DFT results

formula; space group; system; functional; remark; result; expt.
WSb2O6; P-1; O vacancy, site 2i at 0.31 0.12 0.44, in the growth that favours it most; r2SCAN with HSE06 band edges; further charges may be stable; formation energy (E_F = E_g/2) -0.14 eV; -
ordered K0.5Li0.5TaO3; Fm-3m; -; SevenNet-l3i5 (machine-learned potential); -; Debye temperature Θ_D from the average sound velocity 572.5 K; -
CrB-type BV; -; -; r²SCAN; -; "44 component of the elastic stiffness tensor in Voigt notation 227 GPa; 55 component of the elastic stiffness tensor in Voigt notation 298 GPa; 66 component of the elastic stiffness tensor in Voigt notation 224 GPa"; -
AgCd2GaSe4; I-42m; -; r2SCAN+rVV10; -; "high-frequency edge of the phonon DOS 258 cm^-1; highest longitudinal-optic mode frequency at the Brillouin zone centre 258 cm^-1; mean vibrational frequency 132 cm^-1; Debye temperature from the mean lattice vibrational frequency 253 K; largest phonon DOS gap 24 cm^-1; zero-point energy (ZPE) 24.6 meV atom⁻¹"; -
Ag2Br6Ir; R-3; -; rVV10; -; volume per atom 27 Å^3/atom; -
Co2RhV2; P4/mbm; -; r²SCAN; -; maximum ρλ over the transport axes 20.4 ×10⁻¹⁶ Ω m²; -
O4Sr3Zn; Cmmm; hole carriers; r2SCAN+SOC; -; "largest ratio of power factor to scattering time at 300 K 33 ×10¹⁰ W/(m K² s); largest ratio of power factor to scattering time at 600 K 61 ×10¹⁰ W/(m K² s); largest ratio of power factor to scattering time at 900 K 71 ×10¹⁰ W/(m K² s)"; -
Ag2WSe4; I-42m; -; r2SCAN+rVV10; -; lowest zone-center optical phonon frequency (negative if imaginary) 42.15 cm^-1; -
BFe2Si2Y2; C2/m; -; r²SCAN; -; bulk modulus 101 GPa; -
BaS2Se; P-421m; electron carriers; r2SCAN+SOC; -; maximum S²σ/τ at 300 K for abs(S) ≥ 100 μV/K 3.8 ×10¹⁰ W/(m K² s); -
B2Co3; Pmn21; -; r²SCAN; -; volume per atom 8 Å^3/atom; -
CaSb4O4(SO4)2(OH)2·2H2O; C2/c; -; r2SCAN+rVV10; -; "E above hull 0.0 meV atom⁻¹; cohesive energy 4.29 eV atom⁻¹; D_calc 4.14 g/cm^3; spin-orbit-corrected formation energy per atom -1.555 eV atom⁻¹"; density = 3.8 g/cm³ (peretaite)
BaO24P6Zr4 (01-12); R-3; P termination above O; r²SCAN; -; computed band gap energy at the crystal face 4.76 eV; -
BaCoRhGe2; I-4m2; -; r²SCAN; -; "zz component of the Ba electric-field-gradient tensor in its principal axis system -11.9 ×10²¹ V/m²; barium electric field gradient (EFG) asymmetry parameter 0.01; absolute value of eQV_zz/h at the barium nucleus 68.0 MHz; highest-frequency Ba NQR line 34.0 MHz; zz component of the Co electric-field-gradient tensor in its principal axis system -2.31 ×10²¹ V/m²; cobalt electric field gradient (EFG) asymmetry parameter 0.06"; -
CV2; P-3m1; biaxially strained by +2% in the (11-20) plane; r²SCAN; -; volume per atom 11 Å^3/atom; unstrained CV2 (Pbcn): volume = 10.99 Å³/atom (diffraction)
CuMo (110); P4/mmm; d_slab = 9.1 Å; optB86b-vdW; doubtful: it includes the strain energy of another functional's geometry; surface energy γ 2.7 J/m²; -